Computed values

- Bi3RhO7 [C222_1, #20]: DFT (r2SCAN) V/N 13.8 Å³/atom
- RbAuSe [Cmcm, #63]: r2SCAN+rVV10 V/N 31.3 Å³/atom [measured: volume = 31.76 Å³/atom (diffraction)]
- GaN [Cmc21]: DFT (r2SCAN) V/N 11.4 Å³/atom [measured: GaN (P63mc): volume = 11.52 Å³/atom (diffraction)]
- Rb3BaIn2Hf2SbO12 [P3m1, #156]: DFT-PBEsol V/N 14.3 Å³/atom
- Ti2Ta4VCr11 [P-3m1, #164]: DFT (r2SCAN) V/N 13.6 Å³/atom
- Ge3SiTe6 [R-3]: r2SCAN+rVV10 V/N 33.6 Å³/atom
- BaZrH2Cl8 [P-1, #2]: r2SCAN+rVV10 V/N 26.1 Å³/atom
- Ca2MgBiSb [Cmc2_1, #36]: r2SCAN+rVV10 V/N 30.1 Å³/atom
- Ga5N3As2 [R3m], at 7.5 GPa: HISS V/N 14.3 Å³/atom
- ordered CuAl0.5In0.5Se2 [I-4, #82]: SG4 V/N 22.6 Å³/atom
- MoW3Co8 [P-4m2]: DFT-PBEsol V/N 11.6 Å³/atom
- Mg4ZrAg [P4/mmm, #123]: hybrid DFT (HSE06) V/N 20.8 Å³/atom
- β-V2O5 [P21/m]: LDA+U V/N 10.7 Å³/atom [measured: V2O5 (Pmmn): volume = 12.65 Å³/atom (diffraction)]
- CaSe [P6_3/mmc, #194]: r2SCAN+rVV10 V/N 26.1 Å³/atom
- MnRu3Co2 [Amm2, #38]: DFT (r2SCAN) V/N 12.0 Å³/atom
- ScInF6 [R-3]: DFT (r2SCAN) V/N 15.3 Å³/atom